compound & space group & system & theory & remark & result & experimental value \\
\hline
CsBr$_2$ & C2/m, monoclinic & - & DFT-r2SCAN & - & softest optical mode frequency at q = 0 (negative if unstable) 16.84 cm⁻¹ & - \\
tetragonal Sr3FeMoO7 & I4mm & - & r2SCAN+U & - & E$_f$ -2.64 eV per atom & - \\
Na$_2$Bi(AsO$_4$)(CO$_3$) & P2$_1$/m, monoclinic & - & DFT-r2SCAN & - & E$_f$ -1.65 eV per atom & - \\
Zn$_3$LaAl$_8$ & P3m1, trigonal & - & HISS & - & density of states within about 0.4 eV of the Fermi energy 0.371 states/eV per atom & - \\
NaBa$_3$Y$_3$Si$_6$O$_{20}$ & Ama2, orthorhombic & - & DFT-HSE06 & - & calculated band gap 6.48 eV & - \\
TaSbO4 & P-1 & - & DFT-HSE06 & - & calculated E$_g$^dir 3.80 eV; calculated band-gap energy (incl. SOC) 3.70 eV; calculated lowest direct bandgap including spin-orbit interaction 3.71 eV & TaSbO4 (phase not stated): band gap = 3.7 eV (powder); TaSbO4 (Pna21): band gap = 3.7 eV (powder, diffuse reflectance) \\
Pb$_3$Hf$_2$ZrO$_9$ & P3m1, trigonal & - & WC & doubtful: it includes the strain energy of another functional's geometry & E$_f$ -2.64 eV per atom & - \\
Li$_2$AlBS$_4$ & I$\bar{4}$, tetragonal & - & DFT-PBEsol & - & effective mass of electrons 0.44 m₀ & - \\
Ba2MgPuS5 & Cmc21 & - & r2SCAN+rVV10 & - & energy above the hull (EAH) 18 meV/atom; cohesive energy E$_c$ 4.90 eV per atom; volumetric mass density 4.93 g cm⁻³; heat of formation with spin-orbit effects included -2.094 eV per atom & - \\
CuMn$_2$F$_9$ & C2/m, monoclinic & - & r2SCAN+U & - & m(Cu) -0.83 μB; m(Mn) 2.92 μB & - \\
Mn$_5$B$_3$ & I4/mcm, tetragonal & - & DFT-r2SCAN & - & DOS at E$_F$ 0.39 per eV per atom & - \\
ScMn$_4$Ga$_8$ & I4/mmm, tetragonal & - & DFT-r2SCAN & - & E$_f$ -0.25 eV per atom & - \\
PdTaF$_6$ & C2/m, monoclinic & - & r2SCAN+rVV10 & - & shear modulus 12.3 GPa; Young's modulus 32.1 GPa; Poisson's ratio 0.31; volumetric mass density 5.74 g cm⁻³; inverse volume compressibility 21.8 GPa; A^U 5.1 & - \\
Ag$_2$F$_5$ & P$\bar{1}$, triclinic & - & DFT-r2SCAN & - & B/G ratio 1.87; longitudinal sound velocity 2.95 km s⁻¹; shear-wave speed c$_s$ 1.65 km s⁻¹; v$_m$ 1.83 km s⁻¹; Debye temperature (Θ$_D$) 227 K; minimum lattice thermal conductivity 0.60 W/(m K) & - \\
Ti$_{29}$N$_{31}$ & P$\bar{1}$, triclinic & - & DFT-r2SCAN & - & volumetric mass density 5.21 g cm⁻³; energy above the convex hull of competing phases 5 meV/atom; cohesive energy E$_c$ 6.64 eV per atom; DOS(E$_F$) 0.36 per eV per atom & - \\
SiTe$_2$ & Ibam, orthorhombic & - & r2SCAN+rVV10 & - & elastic tensor component C$_{44}$ 4.6 GPa; elastic tensor component C$_{55}$ -0.3 GPa; elastic tensor component C$_{66}$ 13.5 GPa & - \\
1T-NbS2 & P-3m1 & - & GFN1-xTB (tight binding) & doubtful: it relaxed to a cell whose proportions differ from the given one's by over 8% & density of states within about 0.4 eV of the Fermi energy 0.939 states/eV per atom & - \\
Cs$_2$ThCl$_8$ & C2/m, monoclinic & - & r2SCAN+rVV10 & - & energy above the hull (EAH) 67 meV/atom; cohesive energy E$_c$ 3.75 eV per atom; volumetric mass density 3.37 g cm⁻³; heat of formation with spin-orbit effects included -2.075 eV per atom & - \\
RbLiRe$_2$O$_8$ & C2/m, monoclinic & - & r2SCAN shifted to the HSE06 gap & - & b-axis refractive index at 589 nm 1.82; refractive index at 4° from [001] at a wavelength of 589 nm 1.84; refractive index (589 nm, nearly ⊥ bc plane) 1.85 & - \\
Ca$_2$NbMoO$_6$ & C2/m, monoclinic & - & r2SCAN+U & - & pressure derivative of the band gap -13.6 meV/GPa; calculated dE_g/d ln V 2.37 eV; calculated derivative of the smallest direct gap with respect to ln V 1.60 eV; logarithmic volume derivative of the magnetic moment 0.22; inverse volume compressibility 173 GPa & - \\
CaLaRu$_2$Si$_2$ & P4mm, tetragonal & - & DFT-r2SCAN & - & Bader volume averaged over Ca sites 15.1 Å3; Bader volume averaged over La sites 26.0 Å3; Bader volume averaged over Ru sites 19.7 Å3; Bader volume averaged over Si sites 22.0 Å3 & - \\
Ru$_2$AlGe & P4/mmm, tetragonal & - & DFT-r2SCAN & - & shear modulus 118 GPa; Young's modulus 304 GPa; Poisson's ratio 0.28; volumetric mass density 9.44 g cm⁻³; inverse volume compressibility 235 GPa; A^U 0.05 & - \\
La$_2$Pd$_5$Si$_2$(103) slab & P4/mmm, tetragonal & - & DFT-r2SCAN & - & surface energy per unit area 1.32 J/m^2 & - \\
Ca$_3$MgTe$_4$ & Cmmm, orthorhombic & - & r2SCAN+rVV10 & - & shear modulus 28 GPa; Young's modulus 69 GPa & - \\
CuRhS$_2$ & R$\bar{3}$m, rhombohedral & - & DFT-HSE06 & - & E$_f$ -0.60 eV per atom & - \\
SrGeS3 & C2/m & - & r2SCAN+rVV10 & - & unsigned quadrupole coupling constant (QCC) of Ge 37.2 MHz; max. NQR freq. (Ge) 5.68 MHz & - \\
YPdPtAu & Pmmm, orthorhombic & - & DFT-r2SCAN & - & λ at the reflectance dip 580 nm; R$_{min}$ at the reflectivity dip 55 % & - \\
Pb$_2$ZrTiO$_6$ & R3m, rhombohedral & Ru$_{Ti}$ defect, in the growth that favours it most & r2SCAN with HSE06 band edges & - & energy of formation for net charge -2 with the electron chemical potential at the VBM 5.54 eV; energy of formation for net charge -3 with the electron chemical potential at the VBM 10.27 eV; energy of formation for net charge -4 with the electron chemical potential at the VBM 13.84 eV & - \\
ZrTa$_3$AlSn & Amm2, orthorhombic & 2 + 2 superlattice & DFT-r2SCAN & - & average distance from Al to its 10 nearest neighbors 2.756 Å & - \\
Ir$_7$GeSi$_6$ & P4/mmm, tetragonal & - & BEEF-vdW & - & density of states within about 0.4 eV of the Fermi energy 0.479 states/eV per atom & - \\
La$_3$Ag$_2$Si$_4$ & C2/m, monoclinic & - & DFT-r2SCAN & - & number of 5d electrons per lanthanum atom in filled states 2.2; occupied La 5d band center relative to the Fermi level -2.27 eV; number of 4f electrons per lanthanum atom in filled states 0.2; occupied La 4f band center relative to the Fermi level -1.85 eV; number of 4d electrons per silver atom in filled states 9.7; occupied Ag 4d band center relative to the Fermi level -5.61 eV & - \\
SrRh$_4$Zn$_8$ & I4/mmm, tetragonal & - & DFT-r2SCAN & - & number of 4d electrons per rhodium atom in filled states 8.8; occupied Rh 4d band center relative to the Fermi level -2.28 eV; number of 3d electrons per zinc atom in filled states 10; occupied Zn 3d band center relative to the Fermi level -7.35 eV & - \\